Computed values

Crystal & Symmetry & Case & experimental value & Theory & Remark & Result \\
\hline
tetragonal Ga$_2$TeS$_2$ & I4$_1$md, #109 & - & - & r²SCAN & - & ρ 4.22 g cm⁻³; formation energy ΔE$_{cp}$ relative to the most competing phases -22 meV/atom; cohesive energy per atom 3.47 eV atom⁻¹ \\
amorphous 92.5TiO$_2$–7.5Ta$_2$O$_5$ (mol%) & - & - & - & r2SCAN+rVV10 & a learned potential made the glass & mass density 4.623 g cm⁻³; elastic modulus (E) 124.727 GPa; mean coordination of the cations 5.653; average nearest-neighbor bond length 1.942 Å; formation energy relative to the pure elements -3.246 eV atom⁻¹ \\
orthorhombic MgLiVO$_4$ & Cmcm, #63 & - & a = 5.628, b = 8.612, c = 6.238 Å (293 K, diffraction, on the paper's own axes) & r²SCAN & - & ρ 3.241 g cm⁻³; mean nearest-neighbour distance 1.790 Å; lattice constant a 5.625 Å; cell parameter along the b axis 8.569 Å; c-axis length 6.215 Å; mean separation ⟨d⟩ between lithium and its 4 closest neighbors 2.003 Å \\
TlIn3Se4 & I422 & - & - & r²SCAN & - & ρ 6.28 g cm⁻³; formation energy ΔE$_{cp}$ relative to the most competing phases 58 meV/atom; cohesive energy per atom 3.04 eV atom⁻¹ \\
triclinic LaYFe$_2$C$_4$ & P1, #1 & (1+1) SL & - & GGA-PBEsol & doubtful & ρ 6.428 g cm⁻³; mean nearest-neighbour distance 1.845 Å; lattice constant a 3.720 Å; cell parameter along the b axis 3.757 Å; c-axis length 7.300 Å; mean separation ⟨d⟩ between yttrium and its 14 closest neighbors 2.805 Å \\
monoclinic CsRbNa$_2$Cu$_2$P$_2$ & Pm, #6 & - & - & GGA-PBEsol & - & ρ 3.542 g cm⁻³; mean nearest-neighbour distance 2.709 Å; lattice constant a 6.256 Å; cell parameter along the b axis 5.255 Å; c-axis length 6.566 Å; angle between the a and c axes of the conventional cell 100.1 ° \\
trigonal potassium indium double tungstate & P-3m1, #164 & - & - & r²SCAN & - & ρ 5.050 g cm⁻³; mean nearest-neighbour distance 1.887 Å; lattice constant a 5.853 Å; c-axis length 7.199 Å; mean separation ⟨d⟩ between tungsten and its 4 closest neighbors 1.775 Å \\
Co4RuWSi4 & Cmmm & - & - & r²SCAN & - & ρ 8.653 g cm⁻³; mean nearest-neighbour distance 2.298 Å; lattice constant a 4.963 Å; cell parameter along the b axis 9.859 Å; c-axis length 4.965 Å; mean separation ⟨d⟩ between tungsten and its 16 closest neighbors 2.880 Å \\
amorphous 33BaO–33SiO$_2$–24.2ZrO$_2$–9.9La$_2$O$_3$ (mol%) & - & - & - & r2SCAN+rVV10 & a learned potential made the glass & mass density 4.84 g cm⁻³ \\
DyAgTe2 & P-421m & - & density = 7.5 g/cm³ (tetragonal, AgGdTe2 type, X-ray) & HSEsol & - & ρ 7.66 g cm⁻³; formation energy ΔE$_{cp}$ relative to the most competing phases -9 meV/atom \\
monoclinic Sr$_2$Al & C2/m, #12 & - & - & r²SCAN & - & ρ 2.65 g cm⁻³; formation energy ΔE$_{cp}$ relative to the most competing phases 21 meV/atom; cohesive energy per atom 2.55 eV atom⁻¹; DOS at E$_F$ 0.76 per eV per atom \\
cubic Sc$_3$Se$_4$ & Pm-3m, #221 & - & - & r2SCAN+rVV10 & - & ρ 4.80 g cm⁻³; formation energy ΔE$_{cp}$ relative to the most competing phases 123 meV/atom; cohesive energy per atom 5.21 eV atom⁻¹; DOS at E$_F$ 0.24 per eV per atom \\
Ba3Nb16O23 & Cmmm & - & - & r²SCAN & - & ρ 6.90 g cm⁻³; formation energy ΔE$_{cp}$ relative to the most competing phases -6 meV/atom; cohesive energy per atom 6.78 eV atom⁻¹; DOS at E$_F$ 0.17 per eV per atom \\
a-Si$_{0.78}$Zr$_{0.22}$O$_{1.43}$N$_{0.38}$ & - & - & - & r2SCAN+rVV10 & a learned potential made the glass & mass density 3.20 g cm⁻³ \\
MgCdHg2Te4 & I-4m2 & - & - & r²SCAN & - & ρ 7.707 g cm⁻³; mean nearest-neighbour distance 2.988 Å; lattice constant a 5.977 Å; c-axis length 12.65 Å; mean distance d$_{avg}$ of the 6 nearest atoms from the Hg site 3.096 Å \\
Sn2GeCdSe4 & Pm & - & - & r2SCAN+rVV10 & - & ρ 6.011 g cm⁻³; mean nearest-neighbour distance 2.651 Å; lattice constant a 4.382 Å; cell parameter along the b axis 4.042 Å; c-axis length 11.63 Å; angle between the a and c axes of the conventional cell 98.01 ° \\
orthorhombic Ag$_3$SbS$_4$ & Pmn2$_1$, #31 & - & - & r²SCAN & - & ρ 4.91 g cm⁻³; formation energy ΔE$_{cp}$ relative to the most competing phases 11 meV/atom; cohesive energy per atom 3.04 eV atom⁻¹ \\
Fe3Co4Ga & P4/mmm & - & - & r²SCAN & - & ρ 8.59 g cm⁻³; formation energy ΔE$_{cp}$ relative to the most competing phases 0 meV/atom; cohesive energy per atom 4.70 eV atom⁻¹; DOS at E$_F$ 0.17 per eV per atom \\
CuNiTe2 & P3m1 & - & - & r²SCAN & - & ρ 6.68 g cm⁻³; cohesive energy per atom 3.37 eV atom⁻¹; DOS at E$_F$ 0.693 per eV per atom \\
cubic LaMgPd$_2$ & Fm-3m, #225 & - & - & r²SCAN & - & ρ 7.37 g cm⁻³; formation energy ΔE$_{cp}$ relative to the most competing phases 126 meV/atom; cohesive energy per atom 4.12 eV atom⁻¹; DOS at E$_F$ 0.52 per eV per atom \\
cubic lithium chromite & Fd-3m, #227 & - & - & r2SCAN+U & - & ρ 4.34 g cm⁻³; formation energy ΔE$_{cp}$ relative to the most competing phases -138 meV/atom \\
amorphous 71.8SnO$_2$–14.7Ga$_2$O$_3$–13.5In$_2$O$_3$ (mol%) & - & - & - & r2SCAN+rVV10 & a learned potential made the glass & mass density 6.28 g cm⁻³ \\
hexagonal TiHfS$_4$ & P-6m2, #187 & - & - & r2SCAN+D3(BJ) & - & ρ 4.712 g cm⁻³; mean nearest-neighbour distance 2.501 Å; lattice constant a 3.436 Å; c-axis length 12.22 Å; mean distance d$_{avg}$ of the 6 nearest atoms from the Ti site 2.469 Å \\
amorphous 97.4HfO$_2$–2.6Al$_2$O$_3$ (mol%) & - & - & - & r2SCAN+rVV10 & a learned potential made the glass & mass density 9.187 g cm⁻³; elastic modulus (E) 157.442 GPa; mean coordination of the cations 6.340; average nearest-neighbor bond length 2.095 Å; formation energy relative to the pure elements -3.704 eV atom⁻¹ \\